Simulation summary

| Compound | Symmetry | Case | Method | Remark | Result | observed |
|---|---|---|---|---|---|---|
| In₂Ga₂AlSb₅ | C222 | - | r2SCAN | - | calculated density 5.301 g/cm^3; mean nearest-neighbor separation 2.707 Å; length of lattice vector a 6.312 Å; unit cell dimension b 31.61 Å; c 6.312 Å | - |
| HfTaS₂Te₂ | - | two-dimensional (2D) nanosheet | r2SCAN | - | length of lattice vector a 3.650 Å; unit cell dimension b 6.340 Å; mean nearest-neighbor separation 2.599 Å; geometric thickness (center to center of the outermost atoms) 3.780 Å; smallest first-neighbour distance of tellurium 2.817 Å; longest Te–X distance (X = first-shell neighbor) 2.866 Å | - |
| RbScF₄ | Cmcm | - | r2SCAN+rVV10 | - | shear modulus G 21.1 GPa; Young's modulus E 50.7 GPa | - |
| FeRuO₄ | Cmmm | - | PET-OMat | - | thermal pressure coefficient at 300 K from a machine-learning potential 3.36 MPa/K | - |
| CaLaReH₆ | F-43m | - | r2SCANh | - | computed band gap 2.64 eV | - |
| GeBi3SbS7 | P3m1 | -2% biaxial strain in the (0001) plane | rev-vdW-DF2 | - | hole effective mass (harmonic mean over directions) 0.428 m_e; strain energy E_s 6.720 meV per atom; half-trace of the in-plane stress tensor (compression negative) -2.152 GPa | - |
| CaZnP2 | P4/mmm | - | r2SCAN | - | solar absorptance of a flat surface 36 %; negative of the ratio of the real to the imaginary part of the permittivity at 532 nm 0.47; power reflection coefficient at 532 nm 53 %; visible light transmission (VLT) at 10 nm film thickness 36 % | - |
| TiSiO4 | P2 | - | r2SCAN | doubtful | hole effective mass (harmonic mean over directions) 2.329 m_e | - |
| RbLiMoO4 | P63 | - | an optimally tuned hybrid (PBE-based) | - | SR exact-exchange weight from optimal tuning 28.9 %; spread of the Wannier function used for tuning 3.18 Å² | - |
| (101) Ir₂Be surface | I4/mcm | - | PBE | - | electron work function 5.13 eV | - |
| elemental ruthenium (Ru) | - | - | EAM (force field) | - | V/N 13.6 Å^3/atom | volume = 13.55 Å³/atom (diffraction) |
| rock-salt barium monotelluride | - | - | PBEsol | - | single-crystal elastic constant C44 11.14 GPa; ν_H 0.264; polycrystalline P-wave velocity 3.278 km s⁻¹; v_t (polycrystal) 1.856 km s⁻¹; θ_D^el 176.9 K | - |
| wurtzite-derived BeCN₂ | - | - | PBE | - | calculated density 3.27 g/cm^3; crystal binding energy relative to isolated atoms 5.90 eV/atom | - |
| MgO: MgO with 1 C, 1 O and 3 H added, and 1 Mg removed, in charge state +1, structure 0568ec | - | - | PBEsol | - | energy relative to the starting structure 2.62 eV | - |
| rock-salt carborundum | Fm-3m | - | GFN1-xTB (tight binding) | - | energy relative to wurtzite 801.3 meV per atom | - |
| MnFeTeO₆ | P4₂nm | - | r2SCAN+U | - | computed direct band gap 0.54 eV | - |
| Sr₂Fe₂O₅ | C2/c | double counting: following, kelvin: 600 | PBEsol+DMFT at 600 K, paramagnetic | - | charge gap of the paramagnetic DMFT solution 2.3 eV; DMFT long-time local moment along one axis in the paramagnetic state, maximum over sites 4.6 μB; maximum instantaneous local moment along a single axis (DMFT) 4.65 μB | Sr2Fe2O5 (Ima2): band gap = 2.0 eV (film, optical transmission edge) |
| (111) LaIr₂ surface | Fd-3m | - | PBE | - | γ_surf 1.60 J/m² | - |
| sodium indate (NaInO₂) | R-3m | -1.5% uniaxial strain along [0001] | PBE+D4 | doubtful | hole effective mass (harmonic mean over directions) 1.552 m_e | - |
| LaAg₂Al₃ | P6/mmm | element: Al | PBE | - | Al EFG V_zz 0.66 10²¹ V/m²; η_Q(Al) 0.56; ²⁷Al quadrupolar coupling constant 2.34 MHz; highest ²⁷Al NQR frequency 0.66 MHz | - |
| rutile tin(IV) oxide | - | P_O, under +2% of biaxial strain in the (001) plane, 1 in 16 | PBEsol | - | length of lattice vector a 4.857 Å; c 3.273 Å; average distance from the impurity site to the 3 nearest atoms 2.392 Å; volumetric strain based on volume per atom 2.946 % | - |
| Al₃P₂As | P3m1 | - | PBEsol | - | m_e* 0.32 m_e | - |
| Ca₂ThF₈ | I4/mmm | - | PBE0 | - | computed direct band gap 9.97 eV; calculated density 4.48 g/cm^3 | - |
| iron diboride (FeB₂) | P6/mmm | - | r2SCAN | - | maximum magnetic moment on an individual atom 1.94 μB; saturation magnetization 1.03 T | - |